Q: What does r2SCAN with independent particles and HSE06's gap, at 589 nm give for Hg2Mo2O7 (P-1, #2)?
A: The birefringence at 589 nm, if that lies below the direct gap is 0.477 and the refractive index at 589 nm, if that lies below the direct gap is 2.56.

Task: estimate the r2SCAN meta-GGA result for Y7Fe14Co8 (Fm-3m, #225).
Answer: density 6.77 g/cm³, cohesive energy 4.63 eV/atom and states at Fermi level 0.603 per eV per atom

Q: What does GGA-PBE give for a 2D sheet of WMoS3Se (Cm, #8) (2L)?
A: The calculated band gap is 1.06 eV.

Q: What does HSE (33% exact exchange) defect energies in mass action give for SnS, doped with 10^19.2 cm⁻³ Na, grown at 670 °C with anion share 1?
A: The log10 of the holes per cm³ is 19.73, the log10 of the compensating charge per cm³ is 15.49, the log10 of the solubility per cm³ is 20.17 and the supersaturation is -0.289 eV.

Q: What does r2SCAN meta-GGA give for Lu3AgAu2In3 (P-62m, #189)?
A: The density is 11.59 g/cm³, the energy above competing phases is -16 meV/atom, the cohesive energy is 4.01 eV/atom and the states at Fermi level is 0.27 per eV per atom.

Q: What does r2SCAN meta-GGA give for tin ditelluride (SnTe2) (P-3m1, #164)?
A: The formation energy is -0.13 eV/atom.

Task: estimate the HSE06 hybrid DFT result for Zn2BeMoN4 (Pna21, #33).
Answer: calculated least direct gap 3.44 eV

Q: What does PET-OMAD-S (machine-learned potential) give for rock-salt zinc monoxide (Fm-3m, #225) (3 GPa)?
A: The volume is 9.6 Å³/atom.
When ZnO (P63mc) at ambient pressure is measured, the volume is 11.90 Å³/atom (293 K, diffraction).

Task: estimate the PBE0@PBE result for Ca3NSb (Pm-3m, #221) ((111)-plane biaxial strain: -3%).
Answer: calculated band gap 1.84 eV

Q: What does r2SCAN+rVV10 give for KHCO3 (P21/c)?
A: The magnetic moment is 0.00 μB/atom.

Q: What does r2SCAN+rVV10 give for KAs2F7 (Imm2, #44)?
A: The magnetic moment is 0.00 μB/atom.

Task: estimate the r2SCAN+rVV10 result for BaNiN (Pnma, #62).
Answer: magnetic moment 0.00 μB/atom

Q: What does r2SCAN meta-GGA give for MoAlSi (Fdd2, #43)?
A: The formation energy is -0.39 eV/atom.

Q: What does rVV10 give for Zr2SnMoSe8 (P2/m, #10)?
A: The calculated band gap is 0.00 eV.

Task: estimate the rev-vdW-DF2 result for graphite (carbon) (P63/mmc, #194) ((0001)-plane biaxial strain: -1%).
Answer: strain normal to the (0001) plane -0.199 %

Q: What does WC give for NbRu2Ta (Fm-3m)?
A: The density of states within about 0.2 eV of the Fermi level is 1.565 states/eV per atom and the mean Fermi velocity is 3.008 10⁵ m/s.